Calculated properties

1. Pd2AuBi (Fm-3m): r²SCAN electronic density of states N(E<sub>F</sub>) with SO coupling 0.35 per eV per atom
2. GeBiSe (C2/m): LDA atomic volume 28 Å^3/atom
3. RuO<sub>2</sub> contact on InP(001): r2SCAN with HSE06 band edges (remark: this method failed a lab check: a barrier's change between two contacts on one III–V crystal; this method failed a lab check: a barrier's change between two nitrides or other such compounds on Si or Ge) φ<sub>Bn</sub> -0.05 eV, φ<sub>Bp</sub> 1.38 eV
4. AgCu<sub>2</sub>CoF<sub>8</sub> (C2): r2SCAN+U+rVV10 Ag local moment 0.55 Bohr magnetons, Co local moment -2.61 Bohr magnetons
5. BaNb<sub>5</sub>O<sub>8</sub> (P4/m), (001) biaxial strain, ε = -0.75%: r²SCAN calculated band gap E<sub>g</sub> 0.0 eV
6. C<sub>12</sub>H<sub>11</sub>CdCl<sub>2</sub>N<sub>5</sub>O<sub>3</sub> (P-1): r2SCAN+rVV10 atomic volume 11 Å^3/atom
7. Ba<sub>6</sub>ZrSe<sub>5</sub>S<sub>3</sub> (Fmm2): PBEsol longitudinal wave velocity of the polycrystalline aggregate 3.926 km/s, shear sound speed (polycrystalline) 2.231 km/s, elastic Debye temperature θ<sub>D</sub> 227.6 K
8. SrCuTiSe<sub>3</sub> (Cmcm): r2SCAN shifted to the HSE06 gap calculated onset–gap separation (E<sub>onset</sub> − E<sub>gap</sub>) 0.32 eV, photon energy hν at the 10 per micron onset of direct absorption 1.76 eV, direct-transition absorption coefficient α(589 nm) 13 per μm, ideal solar cell efficiency for a 0.5 μm thick absorber with direct absorption only 22.8 %
9. Mg<sub>4</sub>Pt<sub>2</sub>GeSi (P-6m2): r²SCAN average Bader volume of Mg 6.2 Å³, average Bader volume of Pt 35.6 Å³, average Bader volume of Ge 21.4 Å³, average Bader volume of Si 20.4 Å³
10. B2 TiOs: HSEsol atomic volume 14 Å^3/atom; vs lab value: volume = 14.61 Å³/atom (diffraction)
11. NbMoCo (Cm), at p = 7.5 GPa: r²SCAN unit-cell parameter a 8.006 Å, b 7.377 Å, length of lattice vector c 6.114 Å, ρ 9.660 g/cm³, mean nearest-neighbour (NN) spacing 2.521 Å, d<sub>min</sub>(Mo–first shell) 2.422 Å
12. HgGeSb<sub>2</sub> (R-3m): HSE06 min. optical phonon freq. at Γ (imag. as negative) 68.35 cm-1
13. Ti<sub>7</sub>Ge (Cm): r²SCAN formation energy from the elements -0.2 eV per atom
14. SrMgZn (P4/nmm): r²SCAN 400–700 nm absorption cross section per volume of a sphere in water in the small-particle limit 34 μm²/μm³, 700–1350 nm absorption cross section per volume of a sphere in water in the small-particle limit 3.9 μm²/μm³
15. SrBeSbH (P3m1): PBEsol C<sub>13</sub> 24.77 GPa, C<sub>33</sub> 78.29 GPa, C<sub>44</sub> 42.36 GPa, ν<sub>VRH</sub> 0.184, longitudinal wave velocity of the polycrystalline aggregate 4.715 km/s, shear sound speed (polycrystalline) 2.933 km/s
16. V<sub>4</sub>MnFe (C2/m): r²SCAN electric field gradient V<sub>zz</sub> at Mn -2.60 ×10²¹ V/m², η of the EFG at Mn 0.42, modulus of the manganese nuclear quadrupole coupling e²Qq/h 20.7 MHz, maximum manganese nuclear quadrupole resonance (NQR) frequency 6.02 MHz, electric field gradient V<sub>zz</sub> at Fe -3.00 ×10²¹ V/m², η of the EFG at Fe 0.53